Computed values

[GGA-PBEsol] Co₃Ni₂Pt in P4/mmm: formation energy = 0.03 eV/atom
[r²SCAN] AcScMgGe2 in I-4m2: states at Fermi level with spin-orbit coupling = 0.23 per eV per atom
[r²SCAN] CaLa2Ni9 in R-3m: volume = 14.8 Å³/atom
[PET-OMat-S (machine-learned potential)] C₃Ge₅Si₇Sn in R3m: elastic constant C44 = 51.17 GPa, Poisson's ratio (Hill average) = 0.249, Vickers hardness (empirical estimate) = 8.034 GPa, longitudinal speed of sound in a polycrystal = 6.225 km/s, transverse speed of sound in a polycrystal = 3.600 km/s, elastic Debye temperature = 453.4 K
[r²SCAN+rVV10] Ba3As2P in P-62m, (10-10) surface: surface energy = 0.84 J/m2
[r²SCAN] Br₂CdO₂PbSr in Cm, T = 300 K: frequency below which heat is carried in 100 nm grains (50%) = 45 cm-1, frequency below which heat is carried in 100 nm grains (90%) = 334 cm-1
[r²SCAN] Ag₂Ca₆Zn in Fmmm: plasma frequency = 4.19 eV, rms Fermi velocity = 5.05 ×10⁵ m/s, resistivity times mean free path = 15.7 ×10⁻¹⁶ Ω m², lowest plasma frequency = 4.02 eV, highest plasma frequency = 4.28 eV, resistivity times mean free path along best axis = 15.2 ×10⁻¹⁶ Ω m²
[r²SCAN with HSE06 band edges] wolframite-type O₄ScTa in P2/c, Ta antisite on the Sc site (Ta_Sc): emission width at 300 K (hole capture at charge +1) = 0.61 eV
[r²SCAN+rVV10] PrRbTe₄ in P4/nbm: mean phonon frequency (Rb) = 71 cm-1, mean phonon frequency (Pr) = 106 cm-1, mean phonon frequency (Te) = 94 cm-1
[r²SCAN+rVV10] ClFRa in P4/nmm: distance to the next valence band = 0.02 eV
[vdW-DF-cx] InIrSr in Pnma: volume = 23.2 Å³/atom
[GGA-PBEsol] Zr2Ir3CuSi4 in P-4m2, +3% biaxial strain in the (001) plane (remark: doubtful): energy relative to the unstrained cell = 10.52 meV/atom
[HISS] NiAs-type PdTe: volume = 21.2 Å³/atom; vs experimental value: volume = 21.17 Å³/atom (diffraction)
[r²SCAN] Ge₂Ir₃ in Cmcm: resistivity times mean free path along worst axis = 50.7 ×10⁻¹⁶ Ω m²
[r²SCAN+U] CsAgNiF5 in Imma: electrons per atom (filled shells, Cs 5p) = 6.0, band centre from the valence band top (filled shells, Cs 5p) = -5.77 eV, electrons per atom (filled shells, Ag 4d) = 9.3, band centre from the valence band top (filled shells, Ag 4d) = -3.08 eV, electrons per atom (filled shells, Ni 3d) = 8.1, band centre from the valence band top (filled shells, Ni 3d) = -1.93 eV
[HSE] O₆Pb₃Sn in R3̄, (112̄0) surface plane, 11.9-Å-thick slab: surface ionization energy = 5.73 eV
[HSE] ordered KSbSe₁.₅S₀.₅ in P1: theoretical least direct gap = 1.94 eV, theoretical band gap with spin-orbit coupling = 1.79 eV, theoretical least direct gap with spin-orbit coupling = 1.85 eV
[r²SCAN] Mn₂Ni₁₅Y₂ in R3̄m: states at the Fermi level = 0.83 per eV per atom
[r²SCAN] H₆NbZr₂ in I4/mmm: shear modulus = 25 GPa, Young's modulus = 72 GPa
[r²SCAN] Cu₄Ga₂Li₃ in P3̄m1: resistivity times mean free path along worst axis = 12.7 ×10⁻¹⁶ Ω m²
[HSE] zincblende CdTe in F4̄3m, vacancy-Na pair (v_Te–Na_Cd): binding energy (positive if they attract) (Fermi level at the valence band's top) = 0.86 eV, binding energy (positive if they attract) (Fermi level at mid-gap) = 0.86 eV, binding energy (positive if they attract) (Fermi level at the conduction band's bottom) = 0.57 eV, binding energy (positive if they attract) (between neutral defects) = 1.61 eV
[r²SCAN] KGd(SO4)2·H2O in P21/c: isochoric specific heat at 298 K = 0.583 J/(g K)
[r²SCAN] GaLa₂Pd₃ in Fmmm: formation energy = -0.84 eV/atom
[r²SCAN] F₁₂Ga₃KRb₂ in R3̄m: mean Bader charge (Rb) = 0.94 e, mean Bader charge (K) = 0.90 e, mean Bader charge (Ga) = 2.20 e, mean Bader charge (F) = -0.78 e